First-principles data

Measurements on unstrained BaTi2O5 (C2) find a band gap of 3.4 eV (single crystal, optical absorption edge). We ran evGW@r2SCAN on BaTi2O5 in Pnma (-0.75% biaxial strain in the (100) plane) and found that its calculated band gap is 5.58 eV. When BiLaOSe2 in P4/nmm, no. 129 is calculated with HSE06, the calculated band gap is 1.03 eV. When TiZrHfS6 in P3m1, no. 156 is calculated with r2SCAN+rVV10, the calculated band gap is 0.63 eV. We ran r2SCAN on MoHfC2 in P6_3/mmc, no. 194 and found that its calculated band gap is 0.00 eV. We ran PBEsol+DMFT on NiCoMo2 in I4/mmm, no. 139 and found that its calculated band gap is 0.00 eV. We ran r2SCAN+rVV10 on C14H26N4O10 in P-1, no. 2 and found that its calculated band gap is 3.41 eV. We ran optB88-vdW on YSr2SbO6 in C2/m, no. 12 (cell parameters taken from Sr2ScSbO6) and found that its calculated band gap is 3.84 eV. We ran rVV10 on WHfSe4 in P2/m, no. 10 (+2.25% biaxial (001) strain at constant perpendicular cell length) and found that its calculated band gap is 0.00 eV.